Calculated properties

At the r2SCAN+rVV10 level, MoO2Cl2·H2O (Pmn21) (remark: without LO-TO splitting) shows a highest phonon wavenumber at q = 0 (without LO–TO splitting) of 3716 cm^-1. At the DFT-PBE level, YAg2 (I4/mmm) (using the ScAg2 cell parameters) (remark: without LO-TO splitting) shows a highest phonon wavenumber at q = 0 (without LO–TO splitting) of 204 cm^-1. According to PET-OMAD-S (machine-learned potential), Cd2HgS3 (Imm2) (remark: without LO-TO splitting) has a highest phonon wavenumber at q = 0 (without LO–TO splitting) of 288 cm^-1. Experimentally, NbP (non-centrosymmetric body-centred tetragonal (NbAs type), I41md) at ambient pressure has a highest zone-centre phonon of 389.2 cm⁻¹ (single crystal, 300 K, polarized micro-Raman). At the DFT-PBEsol level, niobium phosphide (I41md) (at p = 3 GPa) (remark: without LO-TO splitting) shows a highest phonon wavenumber at q = 0 (without LO–TO splitting) of 398 cm^-1. Experimentally, unstrained CaCN2 (R-3m) has a highest zone-centre phonon of 2031 cm⁻¹ (powder, IR absorption). At the DFT-PBEsol level, calcium cyanamide (R-3m) (biaxial ε_∥ = +1.5%, (0001) plane) (remark: without LO-TO splitting) shows a highest phonon wavenumber at q = 0 (without LO–TO splitting) of 2074 cm^-1. According to r2SCAN+rVV10, PbCl2-type barium iodide (remark: without LO-TO splitting) has a highest phonon wavenumber at q = 0 (without LO–TO splitting) of 111 cm^-1. At the DFT-r2SCAN level, dicalcium hexaborate (P21/c) (remark: without LO-TO splitting) shows a highest phonon wavenumber at q = 0 (without LO–TO splitting) of 1455 cm^-1. According to PET-MAD-S 1.6 (machine-learned potential), hexagonal Na3P (P63/mmc) (+1% biaxial strain in the (0001) plane) (remark: without LO-TO splitting) has a highest phonon wavenumber at q = 0 (without LO–TO splitting) of 231 cm^-1. When CaCuO2 (infinite-layer, P4/mmm) is measured, the highest zone-centre phonon is 573 cm⁻¹ (film, 300 K, infrared reflectivity). According to DFT-PBEsol, CaCuO2 (P4/mmm) (at 10 GPa) (remark: without LO-TO splitting) has a highest phonon wavenumber at q = 0 (without LO–TO splitting) of 659 cm^-1. According to DFT-r2SCAN, Na3Ti2Si2O8(PO4) (Cc) (remark: without LO-TO splitting) has a highest phonon wavenumber at q = 0 (without LO–TO splitting) of 1143 cm^-1. According to DFT-PBEsol, In2AlN3 (P-3m1) (remark: without LO-TO splitting) has a highest phonon wavenumber at q = 0 (without LO–TO splitting) of 604 cm^-1. At the DFT-PBEsol level, CuAu-ordered GaAs0.5P0.5 (remark: without LO-TO splitting) shows a highest phonon wavenumber at q = 0 (without LO–TO splitting) of 343 cm^-1. At the r2SCAN+rVV10 level, Sb3S4Cl (P21/m) (remark: without LO-TO splitting) shows a highest phonon wavenumber at q = 0 (without LO–TO splitting) of 341 cm^-1. In experiments on AlP (F-43m), the zone-centre TO phonon is 439 cm⁻¹ (sphalerite, 298 K). At the DFT-PBEsol level, zinc-blende AlP (F-43m) (remark: without LO-TO splitting) shows a highest phonon wavenumber at q = 0 (without LO–TO splitting) of 435 cm^-1. According to r2SCAN+rVV10, Li2ThP2 (P-3m1) (remark: without LO-TO splitting) has a highest phonon wavenumber at q = 0 (without LO–TO splitting) of 378 cm^-1. According to DFT-r2SCAN, pyrochlore Lu2Ge2O7 (Fd-3m) (remark: without LO-TO splitting) has a highest phonon wavenumber at q = 0 (without LO–TO splitting) of 784 cm^-1.